{"compound": "AlV(P2O7)2", "space_group": "P21", "method": "r2SCAN+rVV10", "net spin moment [μ_B/atom]": 0.0}
{"compound": "β-Ga2O3/β-In0.25Al0.75GaO3 heterojunction grown on β-AlGaO3(001)", "method": "a dielectric-dependent hybrid + SOC", "remark": "this method failed a lab check: barrier for holes", "valence band offset E_v(β-Ga2O3) − E_v(β-In0.25Al0.75GaO3) [eV]": -0.028}
{"compound": "Ti6Sn2As", "space_group": "P-62m", "method": "DFT (r2SCAN)", "mean net atomic charge of Ti from Bader analysis [e]": 0.98, "mean net atomic charge of Sn from Bader analysis [e]": -1.80, "mean net atomic charge of As from Bader analysis [e]": -2.26}
{"compound": "Ag2HgGeO4", "space_group": "C2", "method": "vdW-DF-cx", "remark": "doubtful: it includes the strain energy of another functional's geometry", "total energy with respect to the Fmm2-ordered phase [meV atom⁻¹]": -23.32}
{"compound": "LaIrSn2", "space_group": "Cmcm", "system": "119Sn Mössbauer parameters", "method": "DFT (r2SCAN)", "Sn isomer shift δ (vs. CaSnO3 or SnO2) [mm/s]": 1.86, "quadrupole splitting ΔE_Q of Sn [mm/s]": -1.16, "V_zz at the Sn nucleus [×10²¹ V/m²]": 13.6, "asymmetry parameter of the electric field gradient at Sn": 0.42}
{"compound": "Ca2CdI5Br", "space_group": "Cm", "method": "HSE06+D3(BJ)", "reciprocal of the direction-averaged inverse hole effective mass [m0]": 0.656, "Voigt–Reuss–Hill shear modulus [GPa]": 9.22, "isotropic Young's modulus in the Voigt–Reuss–Hill (VRH) scheme [GPa]": 23.58, "maximum phonon frequency at Γ (simulation cell) [cm⁻¹]": 223.2, "mixing energy relative to Ca2CdI6 and Ca2CdBr6 in the C2/m structure [meV atom⁻¹]": 2.895, "isotropic Poisson ratio (VRH)": 0.278}
{"compound": "Ca3Pd2P4", "space_group": "C2/m", "method": "DFT (r2SCAN)", "ε_2^inter(3 eV)": 11, "ε_2^inter(5 eV)": 6.5}
{"compound": "rhombohedral RbPrSe2(10-14)/orthorhombic RuSb2(110) junction", "method": "r2SCAN+rVV10 with HSE06 band edges", "remark": "4f levels left out", "valence band offset E_v(RbPrSe2) − E_v(RuSb2) [eV]": -1.11, "conduction band offset E_c(RbPrSe2) − E_c(RuSb2) [eV]": 0.88}
{"compound": "MgPdAl", "space_group": "Pnma", "method": "DFT (r2SCAN)", "ω_p [eV]": 5.61, "rms Fermi velocity ⟨v_F²⟩^(1/2) [×10⁵ m/s]": 7.85, "ρ_0λ product [×10⁻¹⁶ Ω m²]": 13.0, "min. plasma freq. [eV]": 4.76, "maximum Drude plasma frequency [eV]": 6.51, "product of resistivity and electron mean free path along the most favourable axis [×10⁻¹⁶ Ω m²]": 9.56}
{"compound": "GaCrNbO6", "space_group": "P42nm", "method": "r2SCAN+U shifted to the HSE06 gap", "refractive index n (λ → ∞)": 2.49, "high-frequency dielectric constant ε_∞": 6.22, "real refractive index (589 nm)": 2.84, "optical anisotropy Δn in the long-wavelength limit": 0.040, "optical anisotropy Δn (589 nm)": 0.052, "direct absorption onset at α = 1 μm⁻¹ [eV]": 1.78}
{"compound": "monoclinic sodium yttrium chloride", "space_group": "P21/c", "method": "r2SCAN+rVV10", "energy separation ΔE to the next valence band [eV]": 0.00}
{"compound": "Ba2PaO4", "space_group": "Pbam", "method": "DFT (r2SCAN)", "r.m.s. amplitude of vibration of oxygen parallel to the a axis at 298 K [Å]": 0.095, "b-axis RMS displacement of O at 298 K [Å]": 0.102, "u_rms,∥c(O, 298 K) [Å]": 0.094}
{"compound": "ScFe6Ge4", "space_group": "R-3m", "system": "(0001) face, Ge-terminated, with 3 Fe beneath", "method": "DFT (r2SCAN)", "azimuthally averaged tensile surface stress [N/m]": 3.6}
{"compound": "KNaNpCl6", "space_group": "P-31c", "method": "r2SCAN+U", "nearest-neighbour Np–Cl distance [Å]": 2.62, "nearest-neighbour Na–Cl distance [Å]": 2.80, "nearest-neighbour K–Cl distance [Å]": 3.15}
{"compound": "digallium pentatelluride (Ga2Te5)", "space_group": "Cmc21", "method": "r2SCAN+rVV10 and r2SCAN", "electron Fröhlich coupling constant": 0.783, "stabilisation energy of the electron polaron [meV]": 11, "electron polaron effective mass [m0]": 0.38, "Fröhlich coupling constant α for holes": 1.26, "hole polaron stabilization energy [meV]": 17}
{"compound": "Mn8CoNiPt6", "space_group": "Fmm2", "method": "DFT (r2SCAN)", "net spin moment [μ_B/atom]": 0.0}
{"compound": "AgAlSiO4", "space_group": "I-4", "system": "T/K = 600", "method": "DFT (r2SCAN)", "a-axis lattice thermal conductivity [W m-1 K-1]": 2.3, "lattice thermal conductivity along the b axis [W m-1 K-1]": 2.3, "κ_L along c [W m-1 K-1]": 2.1}
{"compound": "wurtzite beryllium oxide", "method": "DFT (r2SCAN)", "elastic shear modulus [GPa]": 167, "E-modulus [GPa]": 402, "measured": "shear modulus = 168 GPa (isotropic average of measured elastic constants), Young's modulus = 345 GPa (ceramic, 99.5% pure)"}
{"compound": "SiSSe", "space_group": "P-1", "system": "S-site As (As_S), 1-in-12 replacement", "method": "DD-r2SCANH", "calculated ε(lowest unoccupied) − ε(highest occupied) [eV]": 2.510, "net magnetic moment of the simulation cell (spin only) [μ_B]": 1, "largest on-site spin moment [μ_B]": 0.403}
{"compound": "SrLa2Zn3", "space_group": "P4/mmm", "method": "DFT (r2SCAN)", "V_zz at the Sr nucleus [×10²¹ V/m²]": -2.95, "asymmetry parameter of the electric field gradient at Sr": 0.00, "magnitude of e²qQ/h at the Sr site [MHz]": 21.7, "highest pure quadrupole resonance frequency of strontium [MHz]": 3.62, "V_zz at the La nucleus [×10²¹ V/m²]": 3.18, "asymmetry parameter of the electric field gradient at La": 0.00}
{"compound": "Ni2Pd3Cu", "space_group": "P4/mmm", "method": "DFT (r2SCAN)", "optical dielectric constant (real part, 633 nm)": -14, "imaginary part of the dielectric function at 633 nm": 19}
{"compound": "boron arsenide (BAs)", "space_group": "P42/mnm", "method": "GFN1-xTB (tight binding)", "calculated minimum direct band gap [eV]": 2.149, "measured": "BAs (F-43m): smallest direct gap = 4.12 eV (298 K, ellipsometry)"}
{"compound": "Sr21Co14O43", "space_group": "C2/m", "method": "DFT (r2SCAN)", "average volume per atom [A^3/atom]": 13}
{"compound": "Fm-3m CaF2(110) on Im-3m Ta(110)", "method": "r2SCAN+rVV10", "remark": "an idealized interface; this method failed its lab check", "inverse interfacial capacitance density at fixed ionic positions [m²/F]": -0.2, "ΔEOT in the optical (ion-clamped) limit [Å]": -0.1}